Calculated properties

vdW-DF-cx gives Ni$_{2}$Si (nickel silicide) (Pnma) a stiffness matrix element C33 of 348 GPa, a stiffness matrix element C44 of 57.6 GPa and a stiffness matrix element C66 of 68.9 GPa.
PBEsol predicts that MgSc$_{2}$SiO$_{6}$ (R$\bar{3}$) has a stiffness matrix element C33 of 252.3 GPa, a stiffness matrix element C44 of 80.49 GPa, a VRH Poisson's ratio of 0.247, a polycrystalline P-wave velocity of 8.299 km s⁻¹, a speed of sound (shear waves, polycrystal) of 4.812 km s⁻¹ and a Debye temperature derived from elastic moduli of 741.6 K.
r²SCAN0 gives galena (PbS) a stiffness matrix element C33 of 145 GPa, a stiffness matrix element C44 of 22.1 GPa and a stiffness matrix element C66 of 22.1 GPa. Measurements on it find a C44 of 24.8 GPa (300 K).
PBE0 gives Ti$_{2}$GeC MAX phase (P6$_{3}$/mmc) a stiffness matrix element C33 of 328 GPa, a stiffness matrix element C44 of 136 GPa and a stiffness matrix element C66 of 114 GPa.
PBEsol predicts that C54 TiSi2 (Fddd) has a stiffness matrix element C33 of 427 GPa, a stiffness matrix element C44 of 74.9 GPa and a stiffness matrix element C66 of 123 GPa.
LDA predicts that Pb$_{3}$GeSn$_{2}$ (P3m1) has a stiffness matrix element C33 of 75.01 GPa, a stiffness matrix element C44 of 18.65 GPa, a VRH Poisson's ratio of 0.286, a polycrystalline P-wave velocity of 2.966 km s⁻¹, a speed of sound (shear waves, polycrystal) of 1.624 km s⁻¹ and a Debye temperature derived from elastic moduli of 167.8 K.
RPBE predicts that delafossite CuCrO$_{2}$ has a stiffness matrix element C33 of 399 GPa, a stiffness matrix element C44 of 31.6 GPa and a stiffness matrix element C66 of 62.8 GPa. When it is measured, the C33 is 470 GPa (experimental value quoted from Aktas et al.).
PBEsol gives Mg$_{3}$Ni$_{2}$In$_{2}$ intermetallic (R$\bar{3}$m) a stiffness matrix element C33 of 112.7 GPa, a stiffness matrix element C44 of 31.44 GPa, a VRH Poisson's ratio of 0.317, a polycrystalline P-wave velocity of 4.542 km s⁻¹, a speed of sound (shear waves, polycrystal) of 2.350 km s⁻¹ and a Debye temperature derived from elastic moduli of 302.5 K.
RPBE predicts that rhodochrosite (MnCO3) (R-3c) has a stiffness matrix element C33 of 103 GPa, a stiffness matrix element C44 of 27.6 GPa and a stiffness matrix element C66 of 44.9 GPa. In the lab, it shows a C33 of 133 GPa (Brillouin scattering), a C44 of 44.5 GPa (Brillouin scattering) and a C66 of 66 GPa (Brillouin scattering).
PBEsol predicts that spessartine (Mn$_{3}$Al$_{2}$Si$_{3}$O$_{12}$) has a stiffness matrix element C33 of 286 GPa, a stiffness matrix element C44 of 80.5 GPa and a stiffness matrix element C66 of 80.5 GPa. In experiments on Mn3Al2Si3O12 (Ia-3d), the C44 is 95.2 GPa (spessartite, garnet, single crystal, 298 K, 95 mol% spessartite).
r2SCAN gives half-Heusler GdPdBi a stiffness matrix element C33 of 138 GPa, a stiffness matrix element C44 of 40.7 GPa and a stiffness matrix element C66 of 40.7 GPa.
PBEsol predicts that Ti2V2Ir (I4/mmm) has a stiffness matrix element C33 of 310.7 GPa, a stiffness matrix element C44 of 74.70 GPa, an unscreened plasma energy averaged over polarisation directions of 4.383 eV, a ħω_p,ab of 5.023 eV, a Drude plasma energy ħω_p along the c axis of 2.675 eV and an orientationally averaged ρλ figure of merit of 8.570 10⁻¹⁶ Ω m².
MS2 gives spinel-type K$_{2}$Cd(CN)$_{4}$ a stiffness matrix element C33 of 21.3 GPa, a stiffness matrix element C44 of 2.8 GPa and a stiffness matrix element C66 of 2.8 GPa.
PBEsol predicts that Ta$_{5}$CoSi$_{2}$ (tantalum cobalt silicide) (P$\bar{4}$m2) (same cell size and shape as V$_{5}$CoSi$_{2}$) has a stiffness matrix element C33 of 915.0 GPa, a stiffness matrix element C44 of 137.5 GPa, a VRH Poisson's ratio of 0.333, a polycrystalline P-wave velocity of 6.708 km s⁻¹, a speed of sound (shear waves, polycrystal) of 3.354 km s⁻¹ and a Debye temperature derived from elastic moduli of 488.1 K.
r²SCAN+rVV10 gives hcp Tb (P63/mmc) a stiffness matrix element C33 of 85.8 GPa, a stiffness matrix element C44 of 25.7 GPa and a stiffness matrix element C66 of 27.4 GPa. When it is measured, the C33 is 72.25 GPa (single crystal, 295 K, ultrasonic pulse superposition) and the C44 is 21.4 GPa (α, hcp, single crystal, 300 K, adiabatic).
PBEsol gives CaY$_{2}$InN (calcium yttrium indium nitride) (P4/mmm) a stiffness matrix element C33 of 145.3 GPa, a stiffness matrix element C44 of 63.60 GPa, a VRH Poisson's ratio of 0.188, a polycrystalline P-wave velocity of 5.633 km s⁻¹, a speed of sound (shear waves, polycrystal) of 3.490 km s⁻¹ and a Debye temperature derived from elastic moduli of 409.3 K.